Calculations on ordered CdSe0.6Te0.4 (Imm2, orthorhombic) with Stillinger-Weber (force field) yield a V/N of 30.1 Å³ per atom.
Calculations on Ti10CrBi4Sb (I422) with r2SCAN yield a V/N of 19.1 Å³ per atom.
Calculations on Ba2 In4 Mg1 Sn3 (P-4m2, tetragonal) with r2SCAN yield a V/N of 31.2 Å³ per atom.
Calculations on NaLiGa2Si4O12 (C2) with r2SCAN yield a V/N of 10.3 Å³ per atom.
With EAM (force field), we obtain for Mg2NiCu3 (R-3m) a V/N of 15.1 Å³ per atom.
With r2SCAN, we obtain for Al1 Au3 Zn1 (Cmcm, orthorhombic) a V/N of 16.1 Å³ per atom.
With PET-OMat-S+D3(BJ) (machine-learned potential), we obtain for Se2 Sn1 Zn1 (R3m, rhombohedral) (pressurized to 2 GPa) a V/N of 25.2 Å³ per atom.
With r2SCAN, we obtain for NaGaP2S6 (Fdd2) a V/N of 23.9 Å³ per atom.
With r2SCAN+D4, we obtain for S1 Sb2 (P-3m1, trigonal) a V/N of 27.6 Å³ per atom.
Experiment gives Ba2YCu4O8 (Cmmm) a volume of 13.47 Å³/atom (diffraction). Calculations on Ba2YCu4O8 (Cmmm) with BLYP yield a V/N of 14.5 Å³ per atom.
In experiments on Ba2 Mg1 O6 W1 (Fm-3m), the volume is 13.35 Å³/atom (diffraction). With TM, we obtain for Ba2 Mg1 O6 W1 (I4/mmm, tetragonal) a V/N of 13.3 Å³ per atom.
Calculations on Rh2InTe (P21/c) with r2SCAN yield a V/N of 18.9 Å³ per atom.
With r2SCAN+U, we obtain for Ga3VO6 (R-3) a V/N of 9.8 Å³ per atom.
When FeSi2 (P4/mmm) is measured, the volume is 12.88 Å³/atom (diffraction). Calculations on tetragonal FeSi2 with PBEsol yield a V/N of 12.3 Å³ per atom.
With r2SCAN, we obtain for K2 Na3 O6 Os1 (C2/m, monoclinic) a V/N of 14.3 Å³ per atom.
With PBEsol, we obtain for Mn2 Ta1 W1 (Fm-3m, cubic) a V/N of 13.4 Å³ per atom.
With HSE06, we obtain for B2 Ba1 C8 (Amm2, orthorhombic) a V/N of 13.4 Å³ per atom.
Calculations on Cr3AlC2 (P63/mmc) with r2SCAN yield a V/N of 10.9 Å³ per atom.
With r2SCAN+U+rVV10, we obtain for Cl24 Ni3 Ti5 (C2/m, monoclinic) a V/N of 23.8 Å³ per atom.
When Be1 Na1 Sb1 (P63/mmc) is measured, the volume is 23.10 Å³/atom (diffraction). Calculations on Be1 Na1 Sb1 (P4/nmm, tetragonal) with PBEsol yield a V/N of 21.1 Å³ per atom.
Calculations on Nb1 Pt1 Ru2 (P4/mmm, tetragonal) with SCAN+rVV10 yield a V/N of 14.4 Å³ per atom.
With PBEsol, we obtain for Au3 In1 Sb1 (Pmmn, orthorhombic) a V/N of 20.7 Å³ per atom.
With r2SCAN, we obtain for Ge2 Ir1 O6 (P-421m, tetragonal) a V/N of 9.8 Å³ per atom.
With r2SCAN, we obtain for Ag2 Cu3 Zn1 (P4/mmm, tetragonal) a V/N of 13.8 Å³ per atom.